| Compound | Space group | Case | experiment | Functional | Remark | Result |
|---|---|---|---|---|---|---|
| alpha-Si₃N₄ | - | - | optical gap = 5.6 eV (powder, diffuse reflectance edge) | BLYP+D3 | - | computed largest Eg near the Fermi energy 4.902 eV; computed electronic gap between occupied and empty levels 4.902 eV |
| chalcopyrite ZnSiSb₂ | - | P-for-Sb substitution, 1 of 32 replaced | - | HSE | - | computed largest Eg near the Fermi energy 1.123 eV; computed electronic gap between occupied and empty levels 1.123 eV |
| thortveitite-type In₂Si₂O₇ | - | Rh-for-In substitution, 1 of 8 replaced | - | CAM-B3LYP | - | computed largest Eg near the Fermi energy 7.308 eV; computed electronic gap between occupied and empty levels 7.308 eV |
| delafossite AgInO₂ | - | Rh-for-Ag substitution, 1 of 7 replaced | undoped AgInO2 (α, delafossite, R-3m): band gap = 1.9 eV | N12-SX | - | computed largest Eg near the Fermi energy 0.844 eV; computed electronic gap between occupied and empty levels 0.844 eV; net spin magnetic moment per cell 2.002 μB; maximum local spin moment 1.743 μB |
| triclinic In₇GaSe₆S₂ | P1 | neutral In vacancy (site 4 of 7), simulation box of 32 atoms | - | HSE06+D3(BJ) | - | computed largest Eg near the Fermi energy 1.228 eV; computed electronic gap between occupied and empty levels 0.000 eV |
| triclinic CaB₂O₄ | P1 | neutral B vacancy (3-fold site), simulation box of 28 atoms | - | DD-RSH-CAM | - | computed largest Eg near the Fermi energy 7.060 eV; computed electronic gap between occupied and empty levels 7.060 eV; net spin magnetic moment per cell 1 μB; maximum local spin moment 0.779 μB |
| orthorhombic CaSc₂SiN₄ | Cmcm | S-for-N substitution (next to 1 Si), 1 of 16 replaced | - | HSE | - | computed largest Eg near the Fermi energy 2.154 eV; computed electronic gap between occupied and empty levels 0.000 eV |
| Mg5Zn3O8 | P3m1 | Ca substituting for Mg (site 1 of 5), 1 in 15 | - | mBJ | - | computed largest Eg near the Fermi energy 3.632 eV; computed electronic gap between occupied and empty levels 3.632 eV |
| monoclinic Lu₂TaNbO₈ | P2 | - | - | r²SCAN | - | computed largest Eg near the Fermi energy 4.018 eV; computed electronic gap between occupied and empty levels 4.018 eV |
| tetragonal ZnAl₂Se₄ | I4̄2m | Mg-for-Al substitution, 1 of 10 replaced | undoped ZnAl2Se4 (phase not stated): band gap = 3.68 eV (single crystal, 10 K, direct, A exciton series limit, E\|\|c, excitonic reflection spectra) | GAM | - | computed largest Eg near the Fermi energy 1.954 eV; computed electronic gap between occupied and empty levels 0.000 eV |
| chalcopyrite ZnGeAs2 | I-42d | Sn substituting for Ge, 1 in 8 | undoped ZnGeAs2 (I-42d): band gap = 1.15 eV | HSE | - | computed largest Eg near the Fermi energy 0.974 eV; computed electronic gap between occupied and empty levels 0.974 eV |
| CdSnO3 | Pnma | Ta substituting for Sn, 12.5% Ta | undoped CdSnO3 (Pnma): band gap = 3.0 eV (powder) | HSE | - | computed largest Eg near the Fermi energy 2.586 eV; computed electronic gap between occupied and empty levels 0.000 eV |
| triclinic AgPS₄ | P1̄ | neutral Ag vacancy (site 2 of 2), simulation box of 36 atoms | - | HISS | doubtful | computed largest Eg near the Fermi energy 1.524 eV |
| cubic NbV₂Al | Fm3̄m | - | - | HSE | - | computed largest Eg near the Fermi energy 1.290 eV; computed electronic gap between occupied and empty levels 1.290 eV; maximum local spin moment 2.446 μB |
| PbGe2F6 | C2/m | - | - | DFT-LDA | - | computed largest Eg near the Fermi energy 3.050 eV; computed electronic gap between occupied and empty levels 3.050 eV |
| cubic K₄Ta₃BiO₁₂ | Im3̄m | neutral O vacancy (next to 1 Bi and 1 Ta), simulation box of 40 atoms | - | HSE | - | computed largest Eg near the Fermi energy 1.692 eV; computed electronic gap between occupied and empty levels 1.692 eV |
| tetragonal NaMgSb | P4/nmm | Si-for-Sb substitution, 1 of 16 replaced | - | GGA-PBEsol | - | computed largest Eg near the Fermi energy 0.912 eV; computed electronic gap between occupied and empty levels 0.000 eV |
| Sr3La4O9 | R3 | neutral Sr-on-La antisite (site 2 of 4), 32-atom cell | - | HSE | doubtful: the k-mesh, or the interpolation on it, may be too coarse | computed largest Eg near the Fermi energy 4.338 eV |
| rhombohedral KLi₂As | R3̄m | - | - | HSE | - | computed largest Eg near the Fermi energy 1.089 eV; computed electronic gap between occupied and empty levels 1.089 eV |
| tetragonal Mg₂TiO₄ | - | - | - | r2SCAN+SOC | - | computed largest Eg near the Fermi energy 3.947 eV; computed electronic gap between occupied and empty levels 3.947 eV |
| Be3Zn3SeTe5 | P3m1 | - | - | DD-r2SCANH | - | computed largest Eg near the Fermi energy 2.201 eV; computed electronic gap between occupied and empty levels 2.201 eV |
| orthorhombic LaAlO₃ | Imma | - | LaAlO3 (perovskite, R-3c): band gap = 5.6 eV | r2SCAN+D3(BJ) | - | computed largest Eg near the Fermi energy 4.232 eV; computed electronic gap between occupied and empty levels 4.232 eV |
| BiSF | Pnma | Sb substituting for Bi, 1 in 8 | - | HISS | - | computed largest Eg near the Fermi energy 2.835 eV; computed electronic gap between occupied and empty levels 2.835 eV |
| rhombohedral CrGaB₂O₆ | R3̄ | Si-for-B substitution, 1 of 8 replaced | - | DD-r2SCANH | - | computed largest Eg near the Fermi energy 2.308 eV; computed electronic gap between occupied and empty levels 1.192 eV; net spin magnetic moment per cell 13 μB; maximum local spin moment 3.709 μB |